Task: estimate the r2SCAN+rVV10 result for Ag$_4$PtSe$_3$ in P-1, triclinic.
Answer: V/N 19.7 Å³/atom

Task: estimate the r2SCAN+U result for Bi$_2$Co$_4$O$_9$ in Pbam, orthorhombic.
Answer: V/N 12.3 Å³/atom

Task: estimate the SevenNet-0 (machine-learned potential) result for LaNbS$_4$ in I4$_1$/a, tetragonal.
Answer: V/N 24.8 Å³/atom

Measurements on RuGa (Pm-3m) find a volume of 13.64 Å³/atom (diffraction).
Task: estimate the DFT (r2SCAN) result for CsCl-type RuGa.
Answer: V/N 13.5 Å³/atom

Task: estimate the r2SCAN+rVV10 result for C$_{18}$H$_{48}$Ge$_5$ in R3, rhombohedral.
Answer: V/N 9.1 Å³/atom

Q: What does DFT-PBEsol give for LiC$_2$Se$_2$ in C2/m, monoclinic?
A: The V/N is 20.3 Å³/atom.

Task: estimate the PET-OMat-S (machine-learned potential) result for ordered Ga$_{0.25}$Al$_{0.75}$N in P-4m2, tetragonal ((100) in-plane biaxial strain of +2%).
Answer: V/N 11.3 Å³/atom

Q: What does r2SCAN+rVV10 give for V(SO$_4$)F$_3$ in Pbcn, orthorhombic?
A: The V/N is 14.3 Å³/atom.

Q: What does DFT (r2SCAN) give for NiPdAl2 in Fm-3m?
A: The V/N is 13.1 Å³/atom.

Q: What does DFT (r2SCAN) give for Na$_2$Zn$_2$S$_3$ in C2/c, monoclinic?
A: The V/N is 20.3 Å³/atom.

Task: estimate the r2SCAN+rVV10 result for Sc5HfMn4 in P4/mmm.
Answer: V/N 20.0 Å³/atom

Q: What does MACE-MPA-0 (machine-learned potential) give for HfZr2Co9 in R-3m (-1% biaxial strain in the (0001) plane)?
A: The V/N is 13.2 Å³/atom.

Q: What does hybrid DFT (HSE06) give for Hg$_2$MgSTe$_2$ in I-4m2, tetragonal ((110) in-plane biaxial strain of +0.5%)?
A: The V/N is 31.6 Å³/atom.

Task: estimate the DFT (r2SCAN) result for AlGe$_3$N$_5$ in Cc, monoclinic.
Answer: V/N 13.0 Å³/atom

Task: estimate the PET-MAD-S 1.6+D3(BJ) (machine-learned potential) result for Ga$_2$SiSe in I-42d, tetragonal.
Answer: V/N 22.8 Å³/atom

Q: What does r2SCAN+D3(BJ) give for W$_3$MoS$_3$Se$_5$ in P3m1, trigonal ((0001) in-plane biaxial strain of -2%)?
A: The V/N is 18.9 Å³/atom.